Simulation summary

At the r2SCAN meta-GGA level, monoclinic strontium orthotellurate [P2_1/c, No. 14] shows a mean atomic volume of 14.9 Å3/atom. Experimentally, Sr3TeO6 (P-1) has a volume of 14.36 Å³/atom (296 K, diffraction). At the Boltzmann equation in r2SCAN, with Ag's mass set to 63.5 level, tetragonal Ag2InGaS4 (silver indium gallium sulfide) [I-4, No. 82] (temperature: 300, mass of: Ag, mass: 63.5) shows an orientation-averaged phonon thermal conductivity at 300 K from the Boltzmann transport equation using r²SCAN and a modified mass for one element of 1.14 W/(m·K), a largest principal value of the r2SCAN BTE lattice thermal conductivity tensor at 300 K with the mass of one element artificially altered of 1.15 W/(m·K), a smallest principal component of the lattice thermal conductivity tensor at 300 K from the Boltzmann transport equation with r²SCAN and a modified mass for one element of 1.12 W/(m·K), a ratio of maximum to minimum directional lattice thermal conductivity at 300 K from the Boltzmann transport equation with r2SCAN and an altered atomic mass for one element of 1.03, an isotopically pure average lattice thermal conductivity at 300 K (r2SCAN, BTE, one element's mass changed) of 1.14 W/(m·K) and an average phonon linewidth-to-frequency ratio at 300 K from the r2SCAN Boltzmann transport equation with the mass of one element modified of 4.68 %. At the r2SCAN meta-GGA level, Hf5Ru4Pd [P4/mmm] shows a per-atom electron population of the occupied Hf(5d) states of 2.8, a mean energy of the filled hafnium 5d states measured from the Fermi level of -3.02 eV, a per-atom electron population of the occupied Ru(4d) states of 7.4, a mean energy of the filled ruthenium 4d states measured from the Fermi level of -2.88 eV, a per-atom electron population of the occupied Pd(4d) states of 9.2 and a mean energy of the filled palladium 4d states measured from the Fermi level of -3.85 eV. According to r2SCAN meta-GGA, tetragonal selenium dioxide [P4_12_12, No. 92] has a ⟨ε∞⟩ of 4.57. According to r2SCAN meta-GGA, tetragonal intermetallic La2Ag3ZnAl4 [P-4m2, No. 115] has a bulk modulus of 82 GPa. At the r2SCAN+U level, Na2Co(SeO4)2·2H2O [P-1] shows a mean atomic volume of 10.8 Å3/atom. At the r2SCAN+rVV10 level, monoclinic C4H10N4O2 [P2_1/c, No. 14] shows a hole eff. mass (b direction) of 3.6 m₀, a hole effective mass at 3° from the normal to the ab plane of 8.2 m₀ and an effective mass of holes at 3° to the a-axis of 22 m₀. At the r2SCAN meta-GGA level, rhombohedral Na7BiO6 (sodium bismuth oxide) [R3, No. 146] shows an average electron effective mass of 0.42 m₀. At the r2SCAN meta-GGA level, monoclinic Ba2SrTeO6 [C2/m, No. 12] shows a per-atom electron population of the occupied O(2p) states of 5.2 and a mean energy of the filled oxygen 2p states measured from the valence band edge of -1.63 eV. According to r2SCAN+rVV10, orthorhombic Ag2HgGeSe2S2 [Fmm2, No. 42] has a modulus of rigidity of 13.0 GPa, a Young modulus of 36.3 GPa, a Poisson ratio of 0.40, a ρ_calc of 6.05 g/cm3, an inverse volume compressibility of 58.0 GPa and an elastic anisotropy index Aᵁ of 1.0. According to r2SCAN meta-GGA, tetragonal YbFe2Ge2 (ytterbium iron germanide) [I4/mmm, No. 139] (spins antiparallel between neighbouring (110) planes) has a magnetic moment of 0.00 μ_B/atom. At the r2SCAN+rVV10 level, orthorhombic AgAuTe2 (silver gold telluride) [Immm, No. 71] shows a reflectance at a wavelength of 450 nm of 39 %, a reflectance at a wavelength of 550 nm of 42 %, a reflectance at a wavelength of 633 nm of 44 % and a reflectance at a wavelength of 650 nm of 44 %.